DFT results

crystal & space group & case & functional & remark & result & observed \\
\hline
icosahedral boron arsenide (B₆As) & - & applied [0001]–[11-20] shear of +1.5% & PBEsol & - & calculated band gap 2.49 eV & unstrained B6As (R-3m): band gap 3.2 eV \\
ZnMgSeS & Pna2₁, no. 33 & - & r²SCAN+D3(BJ) & - & mean electronic relative permittivity 4.817; long-wavelength refractive index (mean over directions) 2.195 & - \\
SnAgLa₃S₇ & P6₃, no. 173 & - & r2SCAN & signs depend on the cell's orientation & second-harmonic coefficient (d31) 6.27 pm/V; second-harmonic coefficient (d33) -3.79 pm/V & - \\
GdOH & R-3m, no. 166 & - & MACE-MPA-0 (machine-learned potential) & without LO-TO splitting & highest zone-center phonon 1112 cm-1 & - \\
AgTmSi & P-62m, no. 189 & - & HSE06 & - & undoped Seebeck coefficient (a, 300 K) -3 μV/K; undoped Seebeck coefficient (a, 600 K) 1 μV/K; undoped Seebeck coefficient (a, 900 K) 9 μV/K; undoped Seebeck coefficient (c, 300 K) -23 μV/K; undoped Seebeck coefficient (c, 600 K) -28 μV/K; undoped Seebeck coefficient (c, 900 K) -26 μV/K & - \\
manganese dihydrogen diphosphate & C2/c, no. 15 & - & r²SCAN+U & - & bulk modulus 63 GPa & - \\
In₄RhMg₃ & I4/mmm, no. 139 & - & r2SCAN & - & field gradient Vzz (In) -6.29 ×10²¹ V/m²; field gradient's asymmetry (In) 0.35; quadrupole coupling size (In) 117 MHz; highest NQR line (In) 19.4 MHz & - \\
Nb₄KO₄F₂ & P4/mmm, no. 123 & - & r2SCAN & - & spin polarisation of the current, negative for the minority spin 0.00 %; lowest plasma frequency of any direction 0.51 eV; highest plasma frequency of any direction 3.73 eV; resistivity times mean free path 29.3 10⁻¹⁶ Ω m²; resistivity times mean free path, along the best axis 19.7 10⁻¹⁶ Ω m²; resistivity times mean free path, along the worst axis 856.7 10⁻¹⁶ Ω m² & - \\
InBiS₂ & R-3m, no. 166 & - & r²SCAN with spin–orbit coupling & The undoped crystal's own electrons and holes change the coefficient by 10 μV/K or more up to 10²¹ per cm³ at 300 K, up to 10²¹ at 600 K and up to 10²¹ at 900 K, and the second set's often at heavier doping and lower temperature too. Those values, of which some even have their sign reversed, hang on the overlap, and on giving electrons and holes the same relaxation time. r2SCAN can close a real gap. HSE06 gives these bands no gap & undoped carriers of each sign (300 K) 3.1e+21 per cm³; undoped carriers of each sign (600 K) 3.1e+21 per cm³; undoped carriers of each sign (900 K) 3.1e+21 per cm³ & - \\
Cu₄Mg₄La₃ & Immm, no. 71 & - & r2SCAN & - & permittivity at 633 nm (ε1) -12; permittivity at 633 nm (ε2) 19 & - \\
silver hexafluorotantalate & R-3, no. 148 & valence-band holes & HSE06 with spin–orbit coupling & The holes are so heavy that they may hop rather than move in bands, which the calculation assumes & Seebeck coefficient at 600 K (doping 1e+18 per cm³) 878 μV/K; Seebeck coefficient at 600 K (doping 1e+19 per cm³) 680 μV/K; Seebeck coefficient at 600 K (doping 1e+20 per cm³) 482 μV/K; Seebeck coefficient at 600 K (doping 1e+21 per cm³) 282 μV/K & - \\
Mo₂AgSbO₈ & I-4, no. 82 & - & r²SCAN shifted to the HSE06 gap & - & onset of direct absorption at 1 per μm 3.26 eV; calculated onset above band gap 0.50 eV; onset of direct absorption at 10 per μm 3.38 eV; direct absorption at 589 nm 0.00 per μm; efficiency of an ideal solar cell 0.5 μm thick by direct absorption 2.0 % & - \\
K5USe5 & C2/m & - & r²SCAN+rVV10 & - & volume 34.3 Å³/atom & - \\
Th2Au3Zn & Imm2 & - & r2SCAN & - & resistivity times mean free path along worst axis 23.7 ×10⁻¹⁶ Ω m² & - \\
Magnéli phase tetravanadium heptoxide & - & - & RPBE & - & lattice constant a 5.598 Å; lattice constant b 6.871 Å; lattice constant c 7.114 Å; cell angle α 64.25 degrees; cell angle β 70.44 degrees; cell angle γ 75.01 degrees & a = 5.504 Å (four-circle X-ray diffraction, on the paper's own axes) \\
Zn₄LaSi₃ & P4/mmm, no. 123 & - & r2SCAN & - & volume 17.9 Å³/atom & - \\
W5Si3 & I4/mcm & at 600 K & r2SCAN & - & cubic forces at classical thermal displacements percent of harmonic 16; four phonon percent of heat carrying phonons scattering 9; tunnelling percent of conductivity 6 & - \\
Rh₂ZnTe₄ & Fd-3m, no. 227 & - & r²SCAN+rVV10 & - & nearest neighbours (Rh–Te) 2.65 Å; nearest neighbours (Zn–Te) 2.67 Å & - \\
MnK₆S₄ & P6₃mc, no. 186 & - & r²SCAN+rVV10 & - & electron density of states mass 0.49 m_e; effective density of conduction states at 300 K 8.7e+18 per cm³; distance to the next conduction band of its spin 1.05 eV; hole mass 9.3 m_e; hole density of states mass 11 m_e; effective density of valence states at 300 K 8.7e+20 per cm³ & - \\
Nb4Ir5Ga & Pmmm & - & r2SCAN & - & permittivity at 633 nm (ε1) 10; permittivity at 633 nm (ε2) 27 & - \\
AlV₃ & P4/mmm, no. 123 & - & r2SCAN & - & absorption of a small sphere in water (400 to 700 nm) 11 μm²/μm³; absorption of a small sphere in water (700 to 1350 nm) 3.3 μm²/μm³ & - \\
AuNb₄SiC₂ & P-6m2, no. 187 & - & r2SCAN & - & field gradient Vzz (Si) -5.05 ×10²¹ V/m²; field gradient's asymmetry (Si) 0.00; field gradient's asymmetry (C) 0.00 & - \\
TiN(100)/GaSb(110), fit 2 & - & - & r²SCAN+rVV10 & - & shortest distance across 2.74 Å; interface dipole -1.84 eV & - \\
CoZnTi₄N₂ & Amm2, no. 38 & - & PBEsol & - & longest distance from Ti to its first shell of neighbours 2.085 Å & - \\
Cu₂SrBaO₄ & Amm2, no. 38 & - & r2SCAN & - & vibrational free energy (50 K) 49 meV/atom; vibrational free energy (100 K) 46 meV/atom; vibrational free energy (200 K) 33 meV/atom; vibrational free energy (298 K) 10 meV/atom; vibrational free energy (600 K) -98 meV/atom; vibrational free energy (1000 K) -299 meV/atom & - \\
BaNiRuAs2 & I-4m2 & - & r2SCAN & - & reflectance (450 nm) 36 %; reflectance (550 nm) 36 %; reflectance (633 nm) 44 %; reflectance (650 nm) 45 % & - \\
HfZrO4 & Pc & Ga on Hf's site next to Ta on Hf's site, an ordered alloy & HSE06 & - & transition level above valence band (+1/0) 0.71 eV; transition level below conduction band (+1/0) 4.87 eV; transition level above valence band (0/-1) 4.92 eV; transition level below conduction band (0/-1) 0.66 eV; transition level above valence band (-1/-2) 5.12 eV; transition level below conduction band (-1/-2) 0.46 eV & - \\
Ni₄MoV & Pmmm, no. 47 & (1,1) superlattice & r2SCAN & - & elastic Debye temperature 481.6 K & - \\
AlPt₄Ti & Cmmm, no. 65 & +2% (001) biaxial strain & r2SCAN & - & lowest optical phonon at the zone centre (negative if imaginary) 51.03 cm⁻¹ & - \\
Ga₆Ca₄O₁₃ & I-43m, no. 217 & - & HSE06 & - & calculated smallest direct gap 4.902 eV & - \\
GaMnLa₃S₇ & P6₃, no. 173 & T = 600 K & r2SCAN & - & lattice thermal conductivity 1.0 W/(m K); isotopically pure lattice thermal conductivity 1.0 W/(m K); lattice thermal conductivity in 100 nm grains 0.85 W/(m K); lattice thermal diffusivity 0.59 mm²/s; isochoric heat capacity 1.76 MJ/(m³ K); heat capacity weighted anharmonic linewidth percent of frequency 6.0 & - \\
Ag2Co3(P2O7)2 & P-1 & - & r²SCAN+U shifted to the HSE06 gap & - & onset of direct absorption at 1 per μm 4.62 eV; calculated onset above band gap 1.01 eV; onset of direct absorption at 10 per μm 5.86 eV; direct absorption at 589 nm 0.00 per μm; efficiency of an ideal solar cell 0.5 μm thick by direct absorption 0.0 % & - \\